formula	space group	system	experiment	functional	remark	calculated energy gap [eV]
ScAlN2	P-4m2	-2.4% biaxial strain in the (001) plane	-	GW (G0W0@PBE)	doubtful: the pseudopotential, basis or grid may have caused an error	3.32
trigonal ScZrCH	P3m1, #156	-	-	BEEF-vdW	-	0.00
12R-I<sub>2</sub>Pb	-	-	I2Pb (2H, P-3m1): band gap = 2.53 eV	HSE06	-	2.92
monoclinic Br<sub>6</sub>Cs<sub>2</sub>GePb	P2<sub>1</sub>/m, #11	-	-	DD-r2SCANH with spin-orbit coupling	-	4.55
monoclinic GeSn<sub>2</sub>Sr<sub>3</sub>Te<sub>6</sub>	Pm, #6	-	-	r2SCAN+rVV10	-	0.97
rhombohedral Cl<sub>3</sub>GeRb	R3c, #161	-	Cl3GeRb (P21/m): optical gap = 3.9 eV (powder, UV-visible absorption edge)	r2SCAN	-	3.50
trigonal Al<sub>4</sub>SSe<sub>3</sub>	P3m1, #156	(0001) plane strained biaxially by -1.5%	-	GW (G0W0@PBE)	-	2.21
cubic LiPbRhZr	F-43m, #216	-	-	HSE06	-	1.58
2H-SnS2	P-3m1	-	band gap = 2.21 eV (single crystal, grown by chemical vapor transport)	revPBE	-	1.26
tetragonal Br<sub>4</sub>H<sub>8</sub>N<sub>2</sub>	I4/mmm, #139	-	-	DD-RSH-CAM with spin-orbit coupling	-	3.56
6H-CSi	P6<sub>3</sub>mc, #186	-	band gap = 2.86 eV (α (mainly 6H), 298 K)	GLLB-SC	-	3.37
rhombohedral CaCdGe<sub>2</sub>O<sub>6</sub>	R3, #146	-	-	HSE06	-	4.22
cubic HK<sub>3</sub>Te	Pm-3m, #221	-	-	HSE06	-	3.86
orthorhombic O<sub>2</sub>Rb<sub>2</sub>	Cmce, #64	start: HSE06	-	GW (G0W0@HSE06)	-	5.20
orthorhombic Cs<sub>2</sub>Te<sub>2</sub>Zn	Ibam, #72	-	-	r2SCAN+rVV10	-	2.60
tetragonal Hg<sub>3</sub>PbTe<sub>4</sub>	I-42m, #121	-	-	HSE06	-	0.85
trigonal C<sub>3</sub>NbTa<sub>2</sub>	P-3m1, #164	(10-10)-oriented surface, 5.4 Å thick film	-	rev-vdW-DF2	-	0.00
rhombohedral CsGeBr3	R3m	-	-	evGW0	-	2.15
rhombohedral HgNaPd<sub>3</sub>S<sub>2</sub>	R-3m, #166	-	-	r2SCAN	-	0.00
rhombohedral Al<sub>4</sub>Li<sub>2</sub>Sr	R-3m, #166	-	-	r2SCAN	-	0.00
orthorhombic BiLiO<sub>2</sub>	Pccm, #49	-	-	HSE06	-	3.13
GeBiSbTe4	R3m	2D sheet, layer count 2	bulk GeBiSbTe4 (trigonal, R-3m): band gap = 0.2 eV	rSCAN	-	0.61
monoclinic AsClO<sub>4</sub>Th	C2/c, #15	-	-	HSE06	-	6.56
cubic As<sub>3</sub>In<sub>4</sub>N	P-43m, #215	-	-	PBE+D3(BJ)	-	0.00